Calculated properties

* monoclinic GdAlCl6 [C2]: r2SCAN+rVV10 shifted to the HSE06 gap static refractive index n(0) 1.73, high-frequency dielectric constant ε∞ 3.00, real refractive index (589 nm) 1.75, static electronic birefringence 0.044, birefringence at a wavelength of 589 nm 0.048, νd 48
* CaMnF4 [I4/mcm]: DFT-HSE06 maximum absolute local magnetic moment on Mn (atomic-sphere integration) 4.30 μ_B
* alpha-VTeO4, at 600 K: r2SCAN+U+rVV10 κL along a in a single 100 nm grain 1.7 W/mK, lattice thermal conductivity κL of an individual 100 nm crystallite along the b axis 1.9 W/mK, lattice thermal conductivity along the c axis within a single 100 nm grain 3.7 W/mK
* tetragonal LaRhSi3 [I4mm]: DFT-r2SCAN Eliashberg coupling constant λ 0.54, relative contribution of the three lowest phonon branches to λ 19 %, critical temperature for superconductivity 2.2 K, superconducting Tc from anisotropic theory 2.8 K, McMillan Tc 2.6 K, Allen–Dynes Tc 2.6 K; vs measured: electron–phonon coupling constant = 0.5 (BaNiSn3 type, by McMillan's formula), superconducting temperature = 2.16 K (by heat capacity, on a polycrystal)
* monoclinic BaAgBiTe3 [P2_1/m]: HSE06+SOC Seebeck coefficient S of the undoped material in its most conductive direction at room temperature -471 μV/K, Seebeck coefficient S of the undoped material in its most conductive direction at 600 K -251 μV/K, Seebeck coefficient S of the undoped material in its most conductive direction at 900 K -178 μV/K, 300 K undoped thermopower along the axis of second-highest σ -768 μV/K, 600 K undoped thermopower along the axis of second-highest σ -454 μV/K, 900 K undoped thermopower along the axis of second-highest σ -330 μV/K
* monoclinic CsBaF3 [C2/c]: DFT-r2SCAN effective hole mass mh parallel to [10−1] 1.9 m0, hole mass along the b-axis 5.7 m0, effective hole mass mh parallel to [101] 5.9 m0
* LuTi2Ga4 [I4/mmm], +1.2% uniaxial strain along [001]: HSE12+SOC mean atomic volume 17.3 Å^3/atom
* tetragonal potassium chromium trifluoride (KCrF3) [P4/mmm]: r2SCAN+U energy above the convex hull 76 meV per atom, density 3.39 g/cm³